First-principles data

r2SCAN meta-GGA predicts that Y6Ge2PS3 in C2/m has an elastic modulus c11 of 178 GPa, an elastic modulus c12 of 32.7 GPa, an elastic modulus c13 of 31.5 GPa, an elastic modulus c22 of 151 GPa, an elastic modulus c23 of 61.7 GPa and an elastic modulus c33 of 151 GPa.
r2SCAN meta-GGA gives CrLi3H2O2 in Cmmm an average volume per atom of 8.0 Å^3/atom.
r²SCAN+rVV10 gives Bi2Pb2Ba in R-3m an average volume per atom of 37.8 Å^3/atom.
r2SCAN meta-GGA gives SnAg2SrS4 in I222 (remark: signs depend on the cell's orientation) a nonlinear optical coefficient d14 of 5.37 pm/V.
r2SCAN meta-GGA gives AuRh2Si in P4/mmm a shear modulus of elasticity of 68.7 GPa, an elastic modulus (E) of 186 GPa, a Poisson's ratio ν of 0.35, a density ρ of 12.6 g/cm³, an inverse volume compressibility of 207 GPa and a universal anisotropic index of 0.29.
r2SCAN meta-GGA gives CdHg5S4Te2 in P3m1 (+3% uniaxial strain along [11-20]) a frequency of the lowest Γ-point optical mode (negative values denote imaginary frequencies) of 13.50 1/cm.
r2SCAN meta-GGA predicts that Sn4CoFe(101) in I422 (Sn termination above Co and, on the other side, Sn termination above Fe) has a γ_avg of 0.64 J/m² and a mean direction-averaged surface stress (tensile positive) of 1.4 N/m.
GW (G0W0@r²SCAN) predicts that CaSnO3 in Pnma has a calculated minimum direct band gap of 4.88 eV, a quasiparticle residue at the top of the valence band of 0.77, a Z_CBM of 0.83, a calculated band gap with SOC of 4.78 eV and a calculated minimum direct band gap with spin-orbit coupling of 4.89 eV. Measurements on it find a band gap of 4.4 eV (powder, diffuse reflectance).